First-principles data

Ce2GdTh5 in I4mm was studied in DFT (r2SCAN), where its density equals 10.48 g/cc, its energy relative to competing phases equals 46 meV atom⁻¹, its E_coh per atom equals 5.16 eV/atom and its D(EF) equals 1.51 per eV per atom. Within r2SCAN+rVV10, monoclinic B3Se2S3I4 in Pm (NSP calculation) is found to have a cell volume per atom of 30 Å³/atom. Within DFT (PBEsol), BaTaSbO6 in P312 is found to have a Debye temperature from elastic wave velocities of 329.2 K. Within DFT (r2SCAN), monoclinic Zr3Th2Si4 in P21/c is found to have a density of 7.42 g/cc, an energy relative to competing phases of -46 meV atom⁻¹, an E_coh per atom of 6.20 eV/atom and a D(EF) of 0.66 per eV per atom. Within DFT (PBE), rhombohedral Ti3Na2Cl8 in R-3m is found to have a cell volume per atom of 24 Å³/atom. Experiment gives Ti3Na2Cl8 (R-3m) a volume of 24.20 Å³/atom (diffraction). AuCu3-type YIn3 in Pm-3m (at 4 GPa) was studied in DFT (r2SCAN), where its electron-phonon resistivity at 300 K equals 11 μΩ·cm. As measured, YIn3 (Pm-3m) at ambient pressure has a resistivity of 8 μΩ cm (single crystal, 295 K, four-wire resistance). Within RPBE, rock-salt KI (at a pressure of 2 GPa) is found to have a cell volume per atom of 43 Å³/atom. When KI (Fm-3m) at ambient pressure is measured, the volume is 44.09 Å³/atom (diffraction). Within DFT (r2SCAN), D022 Al3Ta is found to have a cell volume per atom of 16 Å³/atom. Experiment gives it a volume of 15.75 Å³/atom (293 K, diffraction). Within rSCAN, BaPbW2O8 in I-4 is found to have an electron effective mass m* of 1.16 m0. HfRh3 in Pm-3m was studied in DFT (PBEsol), where its electron-phonon mass enhancement parameter λ equals 0.379 and its 300 K electron mean free path equals 7.698 nm. Within DFT (PBE), fcc Ir in Fm-3m (+3% (001) biaxial strain) is found to have a cell volume per atom of 15 Å³/atom. In experiments on unstrained Ir (Fm-3m), the volume is 14.15 Å³/atom (diffraction). rhombohedral BaPb2As2O8 in R-3m was studied in DFT (r2SCAN), where its total magnetic moment per atom equals 0.0 μB/atom. Within DFT (PBEsol), tetragonal Nb3Ti in P4/mmm is found to have a ⟨ρλ⟩ (orientational average) of 4.589 10⁻¹⁶ Ω m², a resistivity–mean free path product in the basal plane of 4.292 10⁻¹⁶ Ω m², a (ρλ)_c of 5.328 10⁻¹⁶ Ω m² and a Voigt-Reuss-Hill Poisson ratio ν_VRH of 0.453. Within DFT (r2SCAN), tetragonal Ir2SrAs2 in I4/mmm is found to have a cell volume per atom of 20 Å³/atom. Within Stillinger-Weber (force field), zinc-blende CdTe (+2% (001) biaxial strain) is found to have a lowest optical phonon frequency at Γ (imaginary shown as negative) of 165.8 cm⁻¹. Within DFT (r2SCAN), monoclinic Fe2MgAs2 in P21/m is found to have a density of 5.06 g/cc, an energy relative to competing phases of 61 meV atom⁻¹ and an E_coh per atom of 3.62 eV/atom. cubic Ag3NaI4 in P-43m (-1.5% (001) biaxial strain) was studied in HSE06@PBE, where its calculated bandgap equals 2.9 eV. Within DFT (r2SCAN), trigonal ZrSe2O6 in P-3 is found to have a cell volume per atom of 16 Å³/atom. monoclinic Co3Pt2PdO6 in C2/m was studied in DFT-LDA, where its electronic density of states near the Fermi level (within about 0.4 eV) equals 0.258 states/eV per atom and its mixing enthalpy with respect to R-3m PdCoO2 and R-3m PtCoO2 equals 1.781 meV atom⁻¹. zinc-blende BP (at a pressure of 2 GPa) was studied in DFT (PBEsol), where its electron effective mass m* equals 0.31 m0. When BP (zincblende, F-43m) at ambient pressure is measured, the electron mass is 0.67 m_e (300 K). MgAs2O6 in P-31m was studied in DFT (PBEsol), where its density equals 4.95 g/cc. Within hybrid DFT (HSE06), orthorhombic RbCsO in Pnma is found to have a calculated bandgap of 3.5 eV. Heusler AlNi2Hf in Fm-3m (in the HfNi2Ga lattice) was studied in DFT (PBEsol), where its electronic density of states near the Fermi level (within about 0.2 eV) equals 0.706 states/eV per atom, its mean magnitude of the group velocity on the Fermi surface equals 3.940 10⁵ m/s and its maximum local spin moment equals 0.000 μB. monoclinic AuLi2F6 in C2/m was studied in DFT (r2SCAN), where its E_form equals -2.0 eV/atom. Within r2SCAN+rVV10, tetragonal Ru2SrP2 in I4/mmm is found to have a cell volume per atom of 18 Å³/atom. tetragonal AuCsCl3 perovskite was studied in DFT (PBEsol) (remark: doubtful), where its electron effective mass m* equals 0.17 m0. O3-CoLiO2 was studied in r2SCAN, of the electrons alone, at long wavelengths, where its refractive index n equals 2.449 and its n_max − n_min equals 0.697. Within hybrid DFT (HSE06), cubic GeTe in Fm-3m is found to have a calculated bandgap of 0.4 eV. In the lab, GeTe (distorted rock salt, R3m) shows a band gap of 0.6 eV. orthorhombic CuLiBr2 in Pmn21 was studied in HSEsol, where its calculated bandgap equals 3.1 eV. Within Boltzmann equation in PET-MAD (on a structure that the potential relaxed and DFT didn't), hexagonal InAuS2 in P63/mmc (temperature: 300) is found to have a mean free path above which phonons carry half of the heat at 300 K (Boltzmann transport, machine-learned potential) of 47.8 nm. PtTeS in Pca21 was studied in the learned potential PET-MAD, at its own relaxed structure and not DFT's, where its mean atomic volume of the MLFF-optimized structure equals 25.44 Å³/atom, its formation energy from a machine learning potential at its own optimized geometries equals -0.308 eV/atom and its energy relative to competing phases from a machine-learning potential at its own optimized geometries equals 148 meV atom⁻¹. cubic ZnSe (+2.4% (001) biaxial strain) was studied in Stillinger-Weber (force field), where its lowest optical phonon frequency at Γ (imaginary shown as negative) equals 327.9 cm⁻¹.